Compound  Space group  Functional  Remark  Result  measured
hexagonal Co₃Ga₂Sm  P6/mmm  r2SCAN  -  molar heat capacity at constant volume at 50 K 42.6 J/(mol K); molar heat capacity at constant volume at 100 K 97.8 J/(mol K); molar heat capacity at constant volume at 200 K 132.6 J/(mol K); molar heat capacity at constant volume at 298 K 141.6 J/(mol K); molar heat capacity at constant volume at 600 K 147.6 J/(mol K); molar heat capacity at constant volume at 1000 K 148.8 J/(mol K)  -
orthorhombic MnO₈OsPb₂  Cmmm  r2SCAN  -  hull distance 183 meV per atom; cohesive energy per atom 4.50 eV per atom; density of states at the Fermi level 0.13 per eV per atom; Sommerfeld parameter γ from the bare DOS at E_F 3.7 mJ/(mol K²); D_calc 8.77 g cm⁻³; SOC-corrected formation energy -1.156 eV per atom  -
tetragonal AgLa₂Sn₄Zn₃  P4̄m2  r2SCAN  -  hull distance 38 meV per atom; cohesive energy per atom 3.27 eV per atom; density of states at the Fermi level 0.25 per eV per atom; Sommerfeld parameter γ from the bare DOS at E_F 6.0 mJ/(mol K²); D_calc 7.37 g cm⁻³; SOC-corrected formation energy -0.454 eV per atom  -
amorphous In₂₂.₅Si₇.₇Ga₄.₁W₂.₆O₆₃.₁  -  r2SCAN+rVV10  a learned potential made the glass  lattice vibrational entropy at 300 K 2.41 k_B per atom; energy of zero-point motion 73.0 meV per atom  -
tetragonal BaFeNiP₂  I4̄m2  r2SCAN  -  hull distance 0.0 meV per atom; cohesive energy per atom 4.50 eV per atom; density of states at the Fermi level 0.49 per eV per atom; Sommerfeld parameter γ from the bare DOS at E_F 5.80 mJ/(mol K²); D_calc 5.59 g cm⁻³  -
rhombohedral Ni₃Ti₄  R3̄  r2SCAN  -  hull distance 82 meV per atom; cohesive energy per atom 4.94 eV per atom; density of states at the Fermi level 0.79 per eV per atom; Sommerfeld parameter γ from the bare DOS at E_F 13.09 mJ/(mol K²); D_calc 6.31 g cm⁻³  -
tetragonal AgFeGa  P4/nmm  r2SCAN  -  hull distance 38 meV per atom; cohesive energy per atom 3.50 eV per atom; density of states at the Fermi level 0.28 per eV per atom; Sommerfeld parameter γ from the bare DOS at E_F 1.98 mJ/(mol K²); D_calc 8.91 g cm⁻³  -
tetragonal NiSi  P4/nmm  PBEsol+DMFT  -  Sommerfeld coefficient γ 1.432 mJ/(mol K²)  NiSi (Pnma): Sommerfeld coefficient = 1.73 mJ/(mol K²)